| crystal | space group | system | theory | remark | result | observed |
|---|---|---|---|---|---|---|
| Li2VO2(PO4) | No. 33 | at 300 K | DFT-r2SCAN | - | κ_L along a in a single 100 nm grain 1.3 W/mK; lattice contribution to the thermal conductivity along b within one grain of size 100 nm 2.4 W/mK; lattice contribution to the thermal conductivity along c within one grain of size 100 nm 2.2 W/mK | - |
| Rb2KCmF6 | P21/c | - | DFT-r2SCAN | - | Cm magnetic moment 6.36 Bohr magnetons | - |
| V/BeTe(110) Schottky junction | - | - | DFT-r2SCAN | - | γ_int 1.05 J/m^2 | - |
| AISe (AgInSe2) | No. 160 | - | DFT-r2SCAN | without LO-TO splitting | ω_max(Γ) 224 cm-1 | AgInSe2 (I-42d): highest zone-centre phonon 219 cm⁻¹ (single crystal, polarised far-infrared reflectivity at room temperature) |
| TmAgS2 | No. 109 | - | DFT-r2SCAN | - | enthalpy of formation -1.55 eV per atom | - |
| Zn2TiO4 | I-42d | temperature: 300 | Boltzmann equation in PET-MAD, on a structure that the potential relaxed and DFT didn't | - | MLIP-BTE ⟨κ_lat⟩ at 300 K 9.65 W/mK; BTE-calculated κ_latt in the direction of easiest heat flow at 300 K (ML interatomic potential) 9.86 W/mK; lattice thermal conductivity along the least conductive direction at 300 K (BTE, machine-learned potential) 9.55 W/mK; κ_ph anisotropy ratio (max/min, 300 K, MLFF + BTE) 1.03; average isotopically pure lattice thermal conductivity at 300 K (BTE, machine-learning potential) 9.88 W/mK; phonon ⟨Γ/ω⟩ at 300 K (MLIP, BTE) 1.27 % | - |
| ordered Hg0.25Zn0.75Te | No. 31 | - | DFT-r2SCAN | - | bulk modulus B 47 GPa | - |
| ordered Ga0.5Al0.5BP2 | No. 38 | on the lattice of GaAlB2As4 | DFT-PBEsol | - | calculated energy gap 0.84 eV | - |